We ran r2SCAN meta-GGA on cubic Laves phase ScIr₂ (remark: metallic, and in good metals electrons carry most of the heat) and found that its bulk/shear modulus ratio is 2.21, its longitudinal speed of sound is 5.15 km/s, its shear-wave speed c_s is 2.74 km/s, its Debye-averaged speed of sound is 3.06 km/s, its Debye characteristic temperature is 357 K and its minimal lattice thermal conductivity (k_min) is 0.91 W m⁻¹ K⁻¹.
We ran r2SCAN meta-GGA on Mg₂Pd₃Ga₂ [C2/m, monoclinic] (remark: metallic, and in good metals electrons carry most of the heat) and found that its bulk/shear modulus ratio is 4.27, its longitudinal speed of sound is 4.32 km/s, its shear-wave speed c_s is 1.82 km/s, its Debye-averaged speed of sound is 2.06 km/s, its Debye characteristic temperature is 242 K and its minimal lattice thermal conductivity (k_min) is 0.69 W m⁻¹ K⁻¹.
When PTO [P2₁/m, monoclinic] is calculated with r2SCAN meta-GGA, the bulk/shear modulus ratio is 1.55, the longitudinal speed of sound is 3.88 km/s, the shear-wave speed c_s is 2.28 km/s, the Debye-averaged speed of sound is 2.53 km/s, the Debye characteristic temperature is 304 K and the minimal lattice thermal conductivity (k_min) is 0.76 W m⁻¹ K⁻¹. When PbTiO3 (P4mm) is measured, the Debye temperature is 337 K (polycrystal, calorimetric, specific heat).
When MgPd₂Te [P4/mmm, tetragonal] is calculated with r2SCAN meta-GGA (remark: metallic, and in good metals electrons carry most of the heat), the bulk/shear modulus ratio is 3.73, the longitudinal speed of sound is 4.14 km/s, the shear-wave speed c_s is 1.84 km/s, the Debye-averaged speed of sound is 2.08 km/s, the Debye characteristic temperature is 238 K and the minimal lattice thermal conductivity (k_min) is 0.64 W m⁻¹ K⁻¹.
We ran r2SCAN meta-GGA on MnCoAs [P6̄2m, hexagonal] (remark: metallic, and in good metals electrons carry most of the heat) and found that its bulk/shear modulus ratio is 2.14, its longitudinal speed of sound is 5.23 km/s, its shear-wave speed c_s is 2.80 km/s, its Debye-averaged speed of sound is 3.13 km/s, its Debye characteristic temperature is 395 K and its minimal lattice thermal conductivity (k_min) is 1.1 W m⁻¹ K⁻¹.
We ran r2SCAN meta-GGA on Y₄Ag₃Sn [I4/mmm, tetragonal] (remark: metallic, and in good metals electrons carry most of the heat) and found that its bulk/shear modulus ratio is 2.42, its longitudinal speed of sound is 4.05 km/s, its shear-wave speed c_s is 2.09 km/s, its Debye-averaged speed of sound is 2.34 km/s, its Debye characteristic temperature is 240 K and its minimal lattice thermal conductivity (k_min) is 0.54 W m⁻¹ K⁻¹.
When HgCd₃Te₄ [P4̄3m, cubic] is calculated with r²SCAN+rVV10, the bulk/shear modulus ratio is 3.17, the longitudinal speed of sound is 3.11 km/s, the shear-wave speed c_s is 1.47 km/s, the Debye-averaged speed of sound is 1.65 km/s, the Debye characteristic temperature is 151 K and the minimal lattice thermal conductivity (k_min) is 0.32 W m⁻¹ K⁻¹.
When Bi₃In₅S₁₂ [C2/m, monoclinic] is calculated with r2SCAN meta-GGA, the bulk/shear modulus ratio is 1.98, the longitudinal speed of sound is 3.69 km/s, the shear-wave speed c_s is 2.03 km/s, the Debye-averaged speed of sound is 2.26 km/s, the Debye characteristic temperature is 235 K and the minimal lattice thermal conductivity (k_min) is 0.52 W m⁻¹ K⁻¹.
When BaCdAs2O7 [P-1] is calculated with r2SCAN meta-GGA, the bulk/shear modulus ratio is 2.39, the longitudinal speed of sound is 4.39 km/s, the shear-wave speed c_s is 2.27 km/s, the Debye-averaged speed of sound is 2.55 km/s, the Debye characteristic temperature is 310 K and the minimal lattice thermal conductivity (k_min) is 0.83 W m⁻¹ K⁻¹.
We ran r2SCAN meta-GGA on La₂Au₃Zn₄Sn [P4̄m2, tetragonal] (remark: metallic, and in good metals electrons carry most of the heat) and found that its bulk/shear modulus ratio is 4.65, its longitudinal speed of sound is 3.43 km/s, its shear-wave speed c_s is 1.40 km/s, its Debye-averaged speed of sound is 1.59 km/s, its Debye characteristic temperature is 171 K and its minimal lattice thermal conductivity (k_min) is 0.45 W m⁻¹ K⁻¹.
When Ca₂TiO₄ [Pnma, orthorhombic] is calculated with r2SCAN meta-GGA, the bulk/shear modulus ratio is 2.01, the longitudinal speed of sound is 6.99 km/s, the shear-wave speed c_s is 3.83 km/s, the Debye-averaged speed of sound is 4.27 km/s, the Debye characteristic temperature is 518 K and the minimal lattice thermal conductivity (k_min) is 1.4 W m⁻¹ K⁻¹.
We ran r2SCAN meta-GGA on Nb3Zn3N [Fd-3m] (remark: metallic, and in good metals electrons carry most of the heat) and found that its bulk/shear modulus ratio is 1.69, its longitudinal speed of sound is 6.33 km/s, its shear-wave speed c_s is 3.64 km/s, its Debye-averaged speed of sound is 4.04 km/s, its Debye characteristic temperature is 499 K and its minimal lattice thermal conductivity (k_min) is 1.3 W m⁻¹ K⁻¹.
When SrLa₂Au₃ [Cmmm, orthorhombic] is calculated with r2SCAN meta-GGA (remark: metallic, and in good metals electrons carry most of the heat), the bulk/shear modulus ratio is 2.96, the longitudinal speed of sound is 3.00 km/s, the shear-wave speed c_s is 1.45 km/s, the Debye-averaged speed of sound is 1.63 km/s, the Debye characteristic temperature is 161 K and the minimal lattice thermal conductivity (k_min) is 0.36 W m⁻¹ K⁻¹.
We ran r²SCAN+rVV10 on Sc₂TeS₂ [Immm, orthorhombic] and found that its bulk/shear modulus ratio is 1.66, its longitudinal speed of sound is 5.21 km/s, its shear-wave speed c_s is 3.01 km/s, its Debye-averaged speed of sound is 3.34 km/s, its Debye characteristic temperature is 341 K and its minimal lattice thermal conductivity (k_min) is 0.73 W m⁻¹ K⁻¹.
When Cu₂ZnSnTe₂Se₂ [Fmm2, orthorhombic] is calculated with r²SCAN+rVV10, the bulk/shear modulus ratio is 2.42, the longitudinal speed of sound is 3.96 km/s, the shear-wave speed c_s is 2.05 km/s, the Debye-averaged speed of sound is 2.29 km/s, the Debye characteristic temperature is 232 K and the minimal lattice thermal conductivity (k_min) is 0.52 W m⁻¹ K⁻¹.
We ran r2SCAN meta-GGA on Sc₆AuSb₂ [P6̄2m, hexagonal] (remark: metallic, and in good metals electrons carry most of the heat) and found that its bulk/shear modulus ratio is 1.87, its longitudinal speed of sound is 4.87 km/s, its shear-wave speed c_s is 2.72 km/s, its Debye-averaged speed of sound is 3.03 km/s, its Debye characteristic temperature is 317 K and its minimal lattice thermal conductivity (k_min) is 0.71 W m⁻¹ K⁻¹.
When TlZn(SO₄)Cl [P2₁/c, monoclinic] is calculated with r2SCAN meta-GGA, the bulk/shear modulus ratio is 1.78, the longitudinal speed of sound is 2.73 km/s, the shear-wave speed c_s is 1.55 km/s, the Debye-averaged speed of sound is 1.72 km/s, the Debye characteristic temperature is 197 K and the minimal lattice thermal conductivity (k_min) is 0.48 W m⁻¹ K⁻¹.
We ran r2SCAN meta-GGA on Co₂PdAl₃ [P4/mmm, tetragonal] (remark: metallic, and in good metals electrons carry most of the heat) and found that its bulk/shear modulus ratio is 1.77, its longitudinal speed of sound is 6.69 km/s, its shear-wave speed c_s is 3.80 km/s, its Debye-averaged speed of sound is 4.22 km/s, its Debye characteristic temperature is 543 K and its minimal lattice thermal conductivity (k_min) is 1.5 W m⁻¹ K⁻¹.
When BaZn₃Al₂ [Cmcm, orthorhombic] is calculated with r2SCAN meta-GGA (remark: metallic, and in good metals electrons carry most of the heat), the bulk/shear modulus ratio is 2.04, the longitudinal speed of sound is 4.22 km/s, the shear-wave speed c_s is 2.30 km/s, the Debye-averaged speed of sound is 2.56 km/s, the Debye characteristic temperature is 279 K and the minimal lattice thermal conductivity (k_min) is 0.65 W m⁻¹ K⁻¹.
When americium oxybromide [P4/nmm, tetragonal] is calculated with r2SCAN meta-GGA, the bulk/shear modulus ratio is 1.33, the longitudinal speed of sound is 2.64 km/s, the shear-wave speed c_s is 1.62 km/s, the Debye-averaged speed of sound is 1.79 km/s, the Debye characteristic temperature is 190 K and the minimal lattice thermal conductivity (k_min) is 0.42 W m⁻¹ K⁻¹.
When BaCa2ZnO4 [Cmcm] is calculated with r2SCAN meta-GGA, the bulk/shear modulus ratio is 1.80, the longitudinal speed of sound is 6.11 km/s, the shear-wave speed c_s is 3.45 km/s, the Debye-averaged speed of sound is 3.84 km/s, the Debye characteristic temperature is 465 K and the minimal lattice thermal conductivity (k_min) is 1.2 W m⁻¹ K⁻¹.
We ran r2SCAN meta-GGA on NiMnTe [F-43m] and found that its bulk/shear modulus ratio is 2.12, its longitudinal speed of sound is 4.77 km/s, its shear-wave speed c_s is 2.56 km/s, its Debye-averaged speed of sound is 2.86 km/s, its Debye characteristic temperature is 326 K and its minimal lattice thermal conductivity (k_min) is 0.80 W m⁻¹ K⁻¹.
When arsenic(III) oxide [C2, monoclinic] is calculated with r²SCAN+rVV10, the bulk/shear modulus ratio is 2.27, the longitudinal speed of sound is 2.76 km/s, the shear-wave speed c_s is 1.45 km/s, the Debye-averaged speed of sound is 1.63 km/s, the Debye characteristic temperature is 190 K and the minimal lattice thermal conductivity (k_min) is 0.49 W m⁻¹ K⁻¹. In the lab, As2O3 (phase not stated) shows a Debye temperature of 140 K (calorimetric).
When Hf₃IrN [Cmcm, orthorhombic] is calculated with r2SCAN meta-GGA (remark: metallic, and in good metals electrons carry most of the heat), the bulk/shear modulus ratio is 2.03, the longitudinal speed of sound is 4.70 km/s, the shear-wave speed c_s is 2.56 km/s, the Debye-averaged speed of sound is 2.86 km/s, the Debye characteristic temperature is 335 K and the minimal lattice thermal conductivity (k_min) is 0.85 W m⁻¹ K⁻¹.
We ran r2SCAN meta-GGA on CaAgTi(PO₄)₃ [R3c, rhombohedral] and found that its bulk/shear modulus ratio is 2.45, its longitudinal speed of sound is 7.17 km/s, its shear-wave speed c_s is 3.68 km/s, its Debye-averaged speed of sound is 4.13 km/s, its Debye characteristic temperature is 520 K and its minimal lattice thermal conductivity (k_min) is 1.4 W m⁻¹ K⁻¹.
We ran r2SCAN meta-GGA on Cr₈Fe [I4/mmm, tetragonal] (remark: metallic, and in good metals electrons carry most of the heat) and found that its bulk/shear modulus ratio is 0.96, its longitudinal speed of sound is 6.38 km/s, its shear-wave speed c_s is 4.22 km/s, its Debye-averaged speed of sound is 4.61 km/s, its Debye characteristic temperature is 589 K and its minimal lattice thermal conductivity (k_min) is 1.5 W m⁻¹ K⁻¹.
When C₁₂H₁₂Br₂CdN₄O₆ [Fdd2, orthorhombic] is calculated with r²SCAN+rVV10, the bulk/shear modulus ratio is 2.81, the longitudinal speed of sound is 3.11 km/s, the shear-wave speed c_s is 1.53 km/s, the Debye-averaged speed of sound is 1.72 km/s, the Debye characteristic temperature is 226 K and the minimal lattice thermal conductivity (k_min) is 0.67 W m⁻¹ K⁻¹.
We ran r2SCAN meta-GGA on MgZn7O8 [P3m1] and found that its bulk/shear modulus ratio is 3.41, its longitudinal speed of sound is 6.17 km/s, its shear-wave speed c_s is 2.83 km/s, its Debye-averaged speed of sound is 3.19 km/s, its Debye characteristic temperature is 417 K and its minimal lattice thermal conductivity (k_min) is 1.3 W m⁻¹ K⁻¹.
We ran r2SCAN meta-GGA on Ti₁₂NiZn₃ [P4/mmm, tetragonal] (remark: metallic, and in good metals electrons carry most of the heat) and found that its bulk/shear modulus ratio is 2.71, its longitudinal speed of sound is 5.50 km/s, its shear-wave speed c_s is 2.73 km/s, its Debye-averaged speed of sound is 3.07 km/s, its Debye characteristic temperature is 364 K and its minimal lattice thermal conductivity (k_min) is 0.97 W m⁻¹ K⁻¹.
We ran r²SCAN+rVV10 on potassium hydrogen cyanamide [P2₁2₁2₁, orthorhombic] and found that its bulk/shear modulus ratio is 4.87, its longitudinal speed of sound is 4.33 km/s, its shear-wave speed c_s is 1.74 km/s, its Debye-averaged speed of sound is 1.97 km/s, its Debye characteristic temperature is 244 K and its minimal lattice thermal conductivity (k_min) is 0.75 W m⁻¹ K⁻¹.
We ran r²SCAN+rVV10 on barium thiosilicate [Ama2, orthorhombic] and found that its bulk/shear modulus ratio is 2.21, its longitudinal speed of sound is 4.03 km/s, its shear-wave speed c_s is 2.14 km/s, its Debye-averaged speed of sound is 2.39 km/s, its Debye characteristic temperature is 235 K and its minimal lattice thermal conductivity (k_min) is 0.50 W m⁻¹ K⁻¹.
When BaRhAl [Pnma, orthorhombic] is calculated with r2SCAN meta-GGA (remark: metallic, and in good metals electrons carry most of the heat), the bulk/shear modulus ratio is 1.88, the longitudinal speed of sound is 3.04 km/s, the shear-wave speed c_s is 1.70 km/s, the Debye-averaged speed of sound is 1.89 km/s, the Debye characteristic temperature is 190 K and the minimal lattice thermal conductivity (k_min) is 0.41 W m⁻¹ K⁻¹.